With DFT-r2SCAN, we obtain for LaYS$_2$ [P4/mmm] a reflectance at a wavelength of 450 nm of 27 %, a reflectance at a wavelength of 550 nm of 47 %, a reflectance at a wavelength of 633 nm of 71 % and a reflectance at a wavelength of 650 nm of 73 %.

With DFT-r2SCAN, we obtain for strontium hydride fluoride (SrHF) [P4/nmm] a Sr–F nearest-neighbor distance of 2.51 Å and a Sr–H nearest-neighbor distance of 2.54 Å.

Calculations on Mg$_2$CdSe$_3$ [Cc] with r²SCAN and r²SCAN+rVV10 yield a static relative permittivity of 7.5.

Calculations on MoNiAs(10$\bar{1}$0) [P$\bar{6}$2m] (15.5 Å film) with PET-OMat-S (machine-learned potential) yield an E$_{surf}$ of 1.55 J/m^2.

Calculations on the 119Sn Mössbauer spectrum of Sr$_3$Pt$_8$Sn [R3m] with DFT-r2SCAN yield a Sn isomer shift δ (vs. CaSnO$_3$ or SnO$_2$) of 2.69 mm/s, a Mössbauer quadrupole splitting of tin of 0.49 mm/s, a zz component of the Sn electric-field-gradient tensor in its principal axis system of -5.93 ×10²¹ V/m² and a Sn quadrupolar asymmetry parameter η$_Q$ of 0.00.

With DFT-r2SCAN, we obtain for Tb4Mg3Co2 [P2/m] a T$_N$ (without 4f moments) of 254 K, a T$_{MF}$ (4f moments excluded) of 622 K, a paramagnetic Curie temperature θ$_p$ with 4f moments omitted of 595 K, a width of the magnon spectrum of 527 meV and a maximum magnon velocity v$_{max}$ of 18 km s⁻¹.

With DFT-r2SCAN, we obtain for Au$_5$Al$_2$ [C2/c] a zz component of the Al electric-field-gradient tensor in its principal axis system of -1.18 ×10²¹ V/m², an Al quadrupolar asymmetry parameter η$_Q$ of 0.78, a magnitude of the Al quadrupole coupling constant of 4.17 MHz and a highest nuclear quadrupole resonance frequency of aluminum of 1.14 MHz.

With r²SCAN+rVV10, we obtain for single-layer SnS contacted by RuO$_2$(110) (remark: the sheet didn't stay whole) an unrelaxed work of adhesion of 1.729 J/m^2, a monolayer–substrate separation of 1.596 Å, a WF of the contact of 5.483 eV and a sheet-induced vacuum level shift of -1.196 eV.

With DFT-r2SCAN, we obtain for La$_3$Ga$_2$Al$_9$ [Immm] a compression modulus of 71 GPa.

With DFT-PBEsol, we obtain for LuRu [Pm$\bar{3}$m] a cell volume per atom of 17.8 Å³ per atom. Measurements on it find a volume of 18.45 Å³/atom (diffraction).

With HSE06 + spin-orbit coupling, we obtain for Ba$_2$HfS$_4$ [I4/mmm] an intrinsic thermopower at 900 K of -658 uV/K.

With DFT-r2SCAN, we obtain for TlLuS$_2$ [R$\bar{3}$m] an electron effective mass m* of 0.80 m0.

Calculations on Ag$_2$CuBr$_3$ [P3m1] with DFT-HSE06 yield a computed band gap of 1.96 eV.

Calculations on Rb2Na3IO6 [C2/m] with DFT-r2SCAN yield a rubidium 4p occupation number per atom of 5.9, a rubidium 4p band centre (filled states only, valence band top at zero) of -9.73 eV, an iodine 5p occupation number per atom of 1.5, an iodine 5p band centre (filled states only, valence band top at zero) of -5.34 eV, an oxygen 2p occupation number per atom of 5.1 and an oxygen 2p band centre (filled states only, valence band top at zero) of -1.69 eV.

With DFT (LDA), we obtain for NiAs-type MgTe [P63/mmc] (-3% biaxial strain in the (11-20) plane) a cell volume per atom of 24.8 Å³ per atom. In the lab, unstrained MgTe (P63mc) shows a volume of 32.42 Å³/atom (diffraction).

With r²SCAN with HSE06 band edges, we obtain for Ba-site Na in orthorhombic barium difluoride [Pnma] (remark: further charges may be stable) a ZPL position for electron capture by a center of charge 0 of 6.74 eV, a lattice reorganization energy λ (e⁻ capture, initial q = 0) of 2.78 eV, a mean phonon energy E$_{ph}$ for capture of an electron by the 0 charge state of 47 meV, a lower-bound Huang-Rhys factor for capture of an electron by the defect with charge 0 of 58.9, a classical barrier for electron capture by multiphonon emission at a center of charge 0 of 1.42 eV and a luminescence band maximum for radiative capture of an electron by the defect with charge 0 of 3.97 eV.

Calculations on a Cu interstitial defect in V$_4$WMo$_3$O$_{22}$ [Cc] with DFT-r2SCAN (remark: may include the filling of a band) yield a binding energy of an extra copper atom to the host lattice of 0.09 eV.

With DFT-r2SCAN, we obtain for Sc$_4$P$_3$ [I$\bar{4}$3d] a zz component of the Sc electric-field-gradient tensor in its principal axis system of -0.41 ×10²¹ V/m², a Sc quadrupolar asymmetry parameter η$_Q$ of 0.00, a magnitude of the Sc quadrupole coupling constant of 2.17 MHz, a highest nuclear quadrupole resonance frequency of scandium of 0.465 MHz, a zz component of the P electric-field-gradient tensor in its principal axis system of 3.05 ×10²¹ V/m² and a P quadrupolar asymmetry parameter η$_Q$ of 0.00.

With Meep, on r²SCAN, we obtain for Ti$_2$GaN MAX phase a wire-grid PER at 248 nm of 37.2 dB and a WGP transmission T (λ = 248 nm) of 43 %.

Calculations on a (0001) slab of skippenite (Bi$_2$TeSe$_2$) (terminated by Se over Bi, from the bulk band edges) with r²SCAN+rVV10 yield a surface ionisation energy of 5.79 eV.

With optB86b-vdW, we obtain for HfNb3N2 [P4mm] (on the lattice of HfW3N2) a density of states within about 0.2 eV of the Fermi energy of 0.602 states/eV per atom.

With DFT-PBEsol, we obtain for half-Heusler ErPdBi a formation energy per atom of -0.96 eV per atom.

Calculations on NaErSe$_2$ [R$\bar{3}$m] with DFT-r2SCAN yield a vibrational free energy F$_{vib}$ at T = 50 K of 23 meV atom⁻¹, a vibrational free energy F$_{vib}$ at T = 100 K of 18 meV atom⁻¹, a vibrational free energy F$_{vib}$ at T = 200 K of -5 meV atom⁻¹, a vibrational free energy F$_{vib}$ at T = 298 K of -40 meV atom⁻¹, a vibrational free energy F$_{vib}$ at T = 600 K of -190 meV atom⁻¹ and a vibrational free energy F$_{vib}$ at T = 1000 K of -450 meV atom⁻¹.

With r²SCAN+rVV10, we obtain for a neutral Cl-site vacancy in LuHCl [R$\bar{3}$m] (Cl-rich) an unrelaxed defect formation energy of 4.60 eV.